Computed values

DFT-LDA predicts that Ta₂WMoP₄ (P3m1) has a calculated E_gap of 0.00 eV.
HSE gives K₃NaOs₂O₈ (P3̄m1) a calculated E_gap of 2.45 eV.
r²SCAN+rVV10 predicts that Fr₂KGdAt₆ (Fm3̄m) has a calculated E_gap of 2.40 eV.
GGA-PBEsol gives HfZrCO (R3m) a calculated E_gap of 0.00 eV.
GW (G0W0 from HSE06) predicts that InB₄PSb₄ (I4̄) has a calculated E_gap of 1.38 eV.
HSE06+D3 gives S (C2221) (+1.5% biaxial strain in the (001) plane) a calculated E_gap of 2.95 eV. Experiment gives unstrained S (Fddd) a band gap of 2.6 eV (300 K).
HSE gives MgAgIn (F4̄3m) a calculated E_gap of 0.00 eV.
r²SCAN+rVV10 gives Ac₁₆Ga₈AsN₂₃ (P2) a calculated E_gap of 1.53 eV.
AM05 gives Li₂LaYCu₄P₄ (P3̄m1) (SL with (m, n) = (2, 2)) a calculated E_gap of 0.00 eV.
HSE predicts that BaAgCr₂O₈ (P1̄) has a calculated E_gap of 1.89 eV.
GGA-PBEsol predicts that Mo₂CrB₂ (P4/mbm) has a calculated E_gap of 0.00 eV.
r²SCAN gives Sr₁₃Si₁₄O (C2/m) a calculated E_gap of 0.00 eV.
GGA-PBEsol predicts that CoPtCu₁₀ (C2/m) (at 1.5 GPa) has a calculated E_gap of 0.00 eV.
r²SCAN gives In₂Ga₂PSbAs₂ (Pm) a calculated E_gap of 0.22 eV.
HSE predicts that Ag₂ScAlO₄ (R3̄m) has a calculated E_gap of 2.96 eV.
HSE predicts that BaAu₄In₂ (I4/mcm) has a calculated E_gap of 0.00 eV.
HSE predicts that SrNiPuO₆ (C2/c) has a calculated E_gap of 2.40 eV.
HSE gives Ba₂BiNbO₆ (C2/m) ([001] axis strained by +1.6%, remaining dimensions unchanged) a calculated E_gap of 3.08 eV. When Ba2BiNbO6 (double perovskite, R-3) is measured, the band gap is 2.8 eV (film, 300 K, UV-vis-NIR absorption).
r²SCAN predicts that C36 MgNi₂ has a calculated E_gap of 0.00 eV.
r²SCAN gives CaTiF₅ (C2/m) (at the lattice parameters of CaCrF₅) a calculated E_gap of 0.91 eV.
HSE gives LaYP₂ (R3̄m) a calculated E_gap of 0.00 eV.
HSE predicts that Mg₆Zn₄CdSi (Cmmm) has a calculated E_gap of 0.00 eV.
HSE predicts that CrCmTeO₆ (P3̄1c) has a calculated E_gap of 4.06 eV.
BLYP gives Sc₄Co (I4/m) a calculated E_gap of 0.00 eV.
HSE gives Mn₃CoSi₄ (R3) a calculated E_gap of 0.00 eV.
PBEsol+DMFT gives Y₂MnFe₃Al₄C₂ (Fmmm) a calculated E_gap of 0.00 eV.
HSE gives Ag₈Tl (I4/mmm) a calculated E_gap of 0.00 eV.
HSE predicts that C₁₂H₈Cl₂N₂ (P2₁/c) has a calculated E_gap of 2.98 eV.
HSE gives Ra₂EuSbO₆ (Fm3̄m) a calculated E_gap of 3.34 eV.
HSE predicts that BaMgP₂ (Cm) has a calculated E_gap of 0.00 eV.
r²SCAN predicts that SrCaAl (Pnma) has a calculated E_gap of 0.00 eV.
HSE12s predicts that CoPd (R3̄m) has a calculated E_gap of 0.00 eV. Experiment gives Pd0.5Co0.5 (alloy) a band gap of 0 eV (metallic, no gap).